Q: What does r²SCAN give for Sn2Te3O8 (space group Cmcm)?
A: The bulk modulus K is 27 GPa.

Task: estimate the r²SCAN+rVV10 result for Rh (111)/rock salt-type BaO (001) (remark: this method failed a lab check: a work of adhesion's change between two substrates).
Answer: work of separation 1.10 J/m², adhesion energy Wad (capped at twice the metal's surface energy) 1.10 J/m² and equilibrium wetting angle θeq 126 °

Task: estimate the r²SCAN result for VMgSiO4 (space group Imma).
Answer: rigidity modulus 116 GPa and modulus of elasticity 292 GPa

Q: What does r²SCAN+rVV10 give for W2TiCoS6 (space group P3m1)?
A: The volumetric mass density is 6.70 g/cm3, the formation energy with respect to competing phases is 65 meV atom⁻¹, the cohesive energy is 5.48 eV per atom and the N(EF) is 0.18 per eV per atom.

Task: estimate the r²SCAN+rVV10 result for In2CuAgSe4 (space group I-42m).
Answer: ratio of absorption cross-section to particle volume for a small sphere suspended in water at wavelengths of 400 to 700 nm 8.0 μm²/μm³ and ratio of absorption cross-section to particle volume for a small sphere suspended in water at wavelengths of 700 to 1350 nm 2.8 μm²/μm³

Task: estimate the r²SCAN result for NiMg14CuO16 (space group Pmmm).
Answer: average spin moment per Cu atom including induced moments 0.87 μ_B and average spin moment per Ni atom including induced moments 1.92 μ_B

Task: estimate the r²SCAN result for cubic zirconium nitride (strained +1.5% in shear between [001] and [110]).
Answer: density of states within about 0.2 eV of the Fermi energy 0.323 states/eV per atom, mean carrier speed at the Fermi energy 10.42 10⁵ m/s, ΔE vs. the undeformed cell 0.928 meV atom⁻¹ and shear stress component 1.725 GPa

Q: What does G₀W₀@r²SCAN give for Ti5As3 (space group Pnma)?
A: The G0W0 electron lifetime at 2 eV is 3.6 fs, the G0W0 electron inelastic scattering length at 2 eV is 0.3 nm, the G0W0 electron inelastic scattering length at 5 eV is 0.3 nm, the hot-hole lifetime at 2 eV (G0W0) is 3.7 fs and the inelastic mean free path (IMFP) of 2 eV holes from G₀W₀ is 0.5 nm.

Task: estimate the r²SCAN result for Bi3Pd4Sr2As (space group P-4m2).
Answer: interband ε2 at 3 eV 7.3 and interband ε2 at 5 eV 7.3

Q: What does r²SCAN shifted to the HSE06 gap give for RbS2IO8 (space group C2/m)?
A: The 589 nm index of refraction with vibration direction approximately normal to (100) is 1.52, the index of refraction for b-polarized light (589 nm) is 1.84 and the refractive index at 6° from [001] at a wavelength of 589 nm is 1.88.

Task: estimate the HSE06 result for a complex of a Cl-for-O substitution and a Sn-for-Ga substitution (ClO–SnGa) in β-gallium oxide (remark: at or just beyond a band edge in HSE06).
Answer: E(+2/0) - E_VBM 4.20 eV and E_CBM - E(+2/0) -0.02 eV

Task: estimate the r²SCAN+rVV10 result for GeTe (11-20) [R3m]/ZnTe (110) [F-43m].
Answer: work of separation 0.65 J/m², minimum distance across the interface d_min 2.69 angstrom and interface dipole -0.03 eV

Q: What does r²SCAN+rVV10 give for Au (111)/ZrO2 (001) (baddeleyite type) (remark: this method failed a lab check: a work of adhesion's change between two substrates)?
A: The equilibrium wetting angle θeq is 109 °.

Task: estimate the r²SCAN result for CuPd6Sc (space group P4/mmm).
Answer: mean net atomic charge of Sc from Bader analysis 1.67 e, mean net atomic charge of Pd from Bader analysis -0.33 e and mean net atomic charge of Cu from Bader analysis 0.30 e

Q: What does HSE06 give for Fe2NbTi3 (space group P4/mmm)?
A: The mean atomic volume is 14.3 Å^3/atom.

Experiment gives Os3H2C8O8S2 (C2/c) a volume of 16.31 Å³/atom (diffraction).
Q: What does r²SCAN+rVV10 give for Os3H2C8O8S2 (space group C2/c)?
A: The mean atomic volume is 15.2 Å^3/atom.

Q: What does r²SCAN give for CaLiGe2 (space group Pnma)?
A: The mean imaginary dielectric constant ε₂ due to interband transitions at wavelengths of 800 to 2500 nm is 13.

Task: estimate the HSE06 result for Li2TlCO7P (space group P21/m).
Answer: calculated Eg^dir 3.48 eV, calculated band gap with SOC 3.34 eV and calculated Eg^dir (with SOC) 3.50 eV

Q: What does r²SCAN give for Cr3Nb3N (space group Fd-3m)?
A: The largest atom-resolved magnetic moment is 1.08 μ_B, the magnetization is 0.08 T and the spin polarization ratio at the Fermi energy (absolute value) is 42 %.

Q: What does r²SCAN give for Al3W2Ta4C3 (space group C2/c)?
A: The NN W–C separation is 2.13 angstrom, the NN Ta–C separation is 2.16 angstrom and the NN W–Al separation is 2.77 angstrom.

Task: estimate the r²SCAN result for Sr7CaPt2O12 (space group R32).
Answer: principal component of the electric field gradient at the calcium site -5.26 ×10²¹ V/m², asymmetry parameter η of the Ca EFG tensor 0.00, Ca quadrupolar coupling magnitude 5.19 MHz and highest ν_NQR(Ca) 1.11 MHz

In experiments on PbHfO3 (perovskite, Pbam), the band gap is 3.4 eV (optical measurement).
Q: What does HSE06 give for PbHfO3 (space group R-3)?
A: The calculated electronic band gap is 3.90 eV.

Task: estimate the r²SCAN result for Ag5Zn4 (space group I4/mmm).
Answer: resistivity × MFP, worst axis 9.91 ×10⁻¹⁶ Ω m²

Q: What does HSE06 give for C4H8AgFN8 (space group P-1)?
A: The calculated Eg^dir is 5.24 eV and the calculated band gap with SOC is 5.10 eV.

Q: What does r²SCAN+rVV10 give for TiSi (110) [Pnma]/InGaAs2 (100) [P-4m2] [zincblende (110)] (remark: this method failed a lab check: work of separation)?
A: The work of separation is 1.45 J/m².

Q: What does r²SCAN shifted to the HSE06 gap give for AgY3SiSe7 (space group P63)?
A: The static refractive index n(0) is 2.77, the ε∞ is 7.69, the n at 589 nm is 3.01, the optical anisotropy Δn in the long-wavelength limit is 0.043, the Δn at 589 nm is 0.070 and the absorption threshold for vertical transitions at α = 1 μm⁻¹ is 2.87 eV.

Q: What does r²SCAN give for FeMnTi2 (space group P4/mmm)?
A: The formation energy is -0.17 eV per atom.

Task: estimate the r²SCAN result for ZnPt3Pd4 (space group C2/m).
Answer: principal component of the electric field gradient at the zinc site 1.07 ×10²¹ V/m², asymmetry parameter η of the Zn EFG tensor 0.24, Zn quadrupolar coupling magnitude 3.17 MHz and highest ν_NQR(Zn) 0.939 MHz

Q: What does PET-MAD-S 1.6 (machine-learned potential) give for HfScN2 (space group R-3m)?
A: The elastic constant C44 is 176.1 GPa, the polycrystalline Poisson's ratio ν (Hill average) is 0.202, the longitudinal acoustic velocity (polycrystalline average) is 6.960 km/s, the transverse acoustic velocity vT in polycrystalline form is 4.252 km/s and the θD^el is 619.4 K.

Q: What does r²SCAN+D3(BJ) give for Pt5S3Se5Te2 (space group P3m1)?
A: The mean atomic volume is 21.1 Å^3/atom.

Task: estimate the r²SCAN+rVV10 result for Zn2Cd3TeSe4 (space group Imm2).
Answer: ratio of bulk to shear moduli (K/G) 2.90, P-wave velocity VP 3.76 km/s, transverse wave speed cT 1.83 km/s, mean sound speed 2.05 km/s, Debye temperature 204 K and amorphous limit of the lattice thermal conductivity 0.46 W m-1 K-1

Task: estimate the r²SCAN result for MoCr (space group Imma).
Answer: Cr quadrupolar coupling magnitude 4.20 MHz and highest ν_NQR(Cr) 2.34 MHz